ZnAu4Pd (C2/m) was studied in r²SCAN (remark: metallic, and in good metals electrons carry most of the heat), where its bulk over shear modulus equals 5.22, its longitudinal sound speed equals 3.48 km/s, its transverse sound speed equals 1.36 km/s, its mean sound speed equals 1.54 km/s, its Debye temperature equals 180 K and its minimum lattice thermal conductivity equals 0.53 W/(m K).
GaAu5Cu2 (I4/mmm) was studied in r²SCAN (remark: metallic, and in good metals electrons carry most of the heat), where its bulk over shear modulus equals 5.80, its longitudinal sound speed equals 3.43 km/s, its transverse sound speed equals 1.29 km/s, its mean sound speed equals 1.46 km/s, its Debye temperature equals 173 K and its minimum lattice thermal conductivity equals 0.53 W/(m K).
AuRh2Mg3 (P4/mmm) was studied in r²SCAN (remark: metallic, and in good metals electrons carry most of the heat), where its bulk over shear modulus equals 2.01, its longitudinal sound speed equals 4.78 km/s, its transverse sound speed equals 2.61 km/s, its mean sound speed equals 2.91 km/s, its Debye temperature equals 348 K and its minimum lattice thermal conductivity equals 0.89 W/(m K).
Within r²SCAN, SnSbP2 (R-3m) (remark: metallic, and in good metals electrons carry most of the heat) is found to have a bulk over shear modulus of 1.89, a longitudinal sound speed of 4.86 km/s, a transverse sound speed of 2.70 km/s, a mean sound speed of 3.01 km/s, a Debye temperature of 321 K and a minimum lattice thermal conductivity of 0.73 W/(m K).
Within r²SCAN, Y4ScMg5 (P4/mmm) (remark: metallic, and in good metals electrons carry most of the heat) is found to have a bulk over shear modulus of 1.67, a longitudinal sound speed of 5.04 km/s, a transverse sound speed of 2.91 km/s, a mean sound speed of 3.23 km/s, a Debye temperature of 321 K and a minimum lattice thermal conductivity of 0.67 W/(m K).
FeNbAs (Pnma) was studied in r²SCAN (remark: metallic, and in good metals electrons carry most of the heat), where its bulk over shear modulus equals 2.28, its longitudinal sound speed equals 5.55 km/s, its transverse sound speed equals 2.92 km/s, its mean sound speed equals 3.27 km/s, its Debye temperature equals 397 K and its minimum lattice thermal conductivity equals 1.1 W/(m K).
Ba2Mn(BO3)2 (C2/m) was studied in r²SCAN+U, where its bulk over shear modulus equals 2.49, its longitudinal sound speed equals 5.14 km/s, its transverse sound speed equals 2.63 km/s, its mean sound speed equals 2.94 km/s, its Debye temperature equals 372 K and its minimum lattice thermal conductivity equals 1.0 W/(m K).
Within r²SCAN+rVV10, Pd3Cs2S4 (Fmmm) is found to have a bulk over shear modulus of 2.21, a longitudinal sound speed of 3.06 km/s, a transverse sound speed of 1.62 km/s, a mean sound speed of 1.81 km/s, a Debye temperature of 182 K and a minimum lattice thermal conductivity of 0.40 W/(m K).
(H3O)Cl·H2O (P21/c) was studied in r²SCAN+rVV10, where its bulk over shear modulus equals 2.36, its longitudinal sound speed equals 4.49 km/s, its transverse sound speed equals 2.33 km/s, its mean sound speed equals 2.61 km/s, its Debye temperature equals 368 K and its minimum lattice thermal conductivity equals 1.1 W/(m K).
Bi2Sr4O9 (P21/c) was studied in r²SCAN, where its bulk over shear modulus equals 2.07, its longitudinal sound speed equals 5.14 km/s, its transverse sound speed equals 2.79 km/s, its mean sound speed equals 3.11 km/s, its Debye temperature equals 372 K and its minimum lattice thermal conductivity equals 0.96 W/(m K).
Mg2SbN (P63/mmc) was studied in r²SCAN (remark: metallic, and in good metals electrons carry most of the heat), where its bulk over shear modulus equals 2.06, its longitudinal sound speed equals 5.37 km/s, its transverse sound speed equals 2.91 km/s, its mean sound speed equals 3.25 km/s, its Debye temperature equals 379 K and its minimum lattice thermal conductivity equals 0.95 W/(m K).
Within r²SCAN, Sr2MnCu3Ge4 (P-4m2) (remark: metallic, and in good metals electrons carry most of the heat) is found to have a bulk over shear modulus of 1.78, a longitudinal sound speed of 4.58 km/s, a transverse sound speed of 2.59 km/s, a mean sound speed of 2.89 km/s, a Debye temperature of 323 K and a minimum lattice thermal conductivity of 0.77 W/(m K).
Within r²SCAN, Pd7Hf (I4/mmm) (remark: metallic, and in good metals electrons carry most of the heat) is found to have a bulk over shear modulus of 2.64, a longitudinal sound speed of 4.72 km/s, a transverse sound speed of 2.37 km/s, a mean sound speed of 2.66 km/s, a Debye temperature of 318 K and a minimum lattice thermal conductivity of 0.85 W/(m K).
NiZrSc (Pnma) was studied in r²SCAN (remark: metallic, and in good metals electrons carry most of the heat), where its bulk over shear modulus equals 2.75, its longitudinal sound speed equals 5.10 km/s, its transverse sound speed equals 2.53 km/s, its mean sound speed equals 2.83 km/s, its Debye temperature equals 317 K and its minimum lattice thermal conductivity equals 0.80 W/(m K).
Sn2Ir2Sc (Pmmn) was studied in r²SCAN (remark: metallic, and in good metals electrons carry most of the heat), where its bulk over shear modulus equals 2.30, its longitudinal sound speed equals 4.58 km/s, its transverse sound speed equals 2.40 km/s, its mean sound speed equals 2.69 km/s, its Debye temperature equals 298 K and its minimum lattice thermal conductivity equals 0.73 W/(m K).
Within r²SCAN+U, BaCoO2 (P3121) is found to have a bulk over shear modulus of 2.87, a longitudinal sound speed of 4.86 km/s, a transverse sound speed of 2.37 km/s, a mean sound speed of 2.66 km/s, a Debye temperature of 309 K and a minimum lattice thermal conductivity of 0.81 W/(m K).
Rh3CoV2 (Cmmm) was studied in r²SCAN (remark: metallic, and in good metals electrons carry most of the heat), where its bulk over shear modulus equals 1.88, its longitudinal sound speed equals 6.21 km/s, its transverse sound speed equals 3.47 km/s, its mean sound speed equals 3.86 km/s, its Debye temperature equals 488 K and its minimum lattice thermal conductivity equals 1.3 W/(m K).
Rh4Ge3Sb (Pm) was studied in r²SCAN (remark: metallic, and in good metals electrons carry most of the heat), where its bulk over shear modulus equals 2.33, its longitudinal sound speed equals 5.18 km/s, its transverse sound speed equals 2.71 km/s, its mean sound speed equals 3.03 km/s, its Debye temperature equals 358 K and its minimum lattice thermal conductivity equals 0.93 W/(m K).
Ir2RhTi (P4/mmm) was studied in r²SCAN (remark: metallic, and in good metals electrons carry most of the heat), where its bulk over shear modulus equals 1.74, its longitudinal sound speed equals 5.78 km/s, its transverse sound speed equals 3.30 km/s, its mean sound speed equals 3.66 km/s, its Debye temperature equals 451 K and its minimum lattice thermal conductivity equals 1.2 W/(m K).
As measured, SnPd2Y (cubic L21 Heusler, Fm-3m) has a Debye temperature of 210 K (ceramic, calorimetric, relaxation calorimetry). SnPd2Y (P21/m) was studied in r²SCAN (remark: metallic, and in good metals electrons carry most of the heat), where its bulk over shear modulus equals 3.28, its longitudinal sound speed equals 3.86 km/s, its transverse sound speed equals 1.80 km/s, its mean sound speed equals 2.03 km/s, its Debye temperature equals 224 K and its minimum lattice thermal conductivity equals 0.57 W/(m K).
Ni5SiBi (P4/mmm) was studied in r²SCAN (remark: metallic, and in good metals electrons carry most of the heat), where its bulk over shear modulus equals 2.98, its longitudinal sound speed equals 5.02 km/s, its transverse sound speed equals 2.42 km/s, its mean sound speed equals 2.72 km/s, its Debye temperature equals 345 K and its minimum lattice thermal conductivity equals 1.0 W/(m K).
NbMnS5 (P21/m) was studied in r²SCAN+rVV10 (remark: metallic, and in good metals electrons carry most of the heat), where its bulk over shear modulus equals 1.39, its longitudinal sound speed equals 4.23 km/s, its transverse sound speed equals 2.56 km/s, its mean sound speed equals 2.83 km/s, its Debye temperature equals 315 K and its minimum lattice thermal conductivity equals 0.73 W/(m K).
GaOF (Pmmn) was studied in r²SCAN+rVV10, where its bulk over shear modulus equals 1.45, its longitudinal sound speed equals 5.33 km/s, its transverse sound speed equals 3.19 km/s, its mean sound speed equals 3.53 km/s, its Debye temperature equals 478 K and its minimum lattice thermal conductivity equals 1.3 W/(m K).
Within r²SCAN+rVV10, Zn(HSeO3)2·2H2O (P21/c) is found to have a bulk over shear modulus of 1.58, a longitudinal sound speed of 3.76 km/s, a transverse sound speed of 2.20 km/s, a mean sound speed of 2.44 km/s, a Debye temperature of 336 K and a minimum lattice thermal conductivity of 0.97 W/(m K).
GaCa3O (Pm-3m) was studied in r²SCAN (remark: metallic, and in good metals electrons carry most of the heat), where its bulk over shear modulus equals 1.33, its longitudinal sound speed equals 5.99 km/s, its transverse sound speed equals 3.67 km/s, its mean sound speed equals 4.05 km/s, its Debye temperature equals 432 K and its minimum lattice thermal conductivity equals 0.95 W/(m K).
Within r²SCAN, K2ZnSiO4 (Pca21) is found to have a bulk over shear modulus of 2.19, a longitudinal sound speed of 5.72 km/s, a transverse sound speed of 3.05 km/s, a mean sound speed of 3.40 km/s, a Debye temperature of 417 K and a minimum lattice thermal conductivity of 1.1 W/(m K).
Within r²SCAN, Ga2Ti2Y (I4/mmm) (remark: metallic, and in good metals electrons carry most of the heat) is found to have a bulk over shear modulus of 2.06, a longitudinal sound speed of 5.27 km/s, a transverse sound speed of 2.86 km/s, a mean sound speed of 3.19 km/s, a Debye temperature of 352 K and a minimum lattice thermal conductivity of 0.84 W/(m K).
Na3ScB2O6 (P21/c) was studied in r²SCAN, where its bulk over shear modulus equals 2.17, its longitudinal sound speed equals 6.69 km/s, its transverse sound speed equals 3.58 km/s, its mean sound speed equals 4.00 km/s, its Debye temperature equals 535 K and its minimum lattice thermal conductivity equals 1.6 W/(m K).
Within r²SCAN+U, CoNi4O8 (C2/m) is found to have a bulk over shear modulus of 1.83, a longitudinal sound speed of 6.52 km/s, a transverse sound speed of 3.66 km/s, a mean sound speed of 4.07 km/s, a Debye temperature of 564 K and a minimum lattice thermal conductivity of 1.7 W/(m K).
Within r²SCAN, CsAs3O8 (C2/c) is found to have a bulk over shear modulus of 2.26, a longitudinal sound speed of 4.84 km/s, a transverse sound speed of 2.55 km/s, a mean sound speed of 2.85 km/s, a Debye temperature of 346 K and a minimum lattice thermal conductivity of 0.92 W/(m K).
Within r²SCAN, IrRuLa2B2N2 (P-4m2) (remark: metallic, and in good metals electrons carry most of the heat) is found to have a bulk over shear modulus of 2.61, a longitudinal sound speed of 5.54 km/s, a transverse sound speed of 2.79 km/s, a mean sound speed of 3.13 km/s, a Debye temperature of 385 K and a minimum lattice thermal conductivity of 1.1 W/(m K).
TaNaN2 (R-3m) was studied in r²SCAN, where its bulk over shear modulus equals 1.38, its longitudinal sound speed equals 5.98 km/s, its transverse sound speed equals 3.63 km/s, its mean sound speed equals 4.01 km/s, its Debye temperature equals 523 K and its minimum lattice thermal conductivity equals 1.4 W/(m K).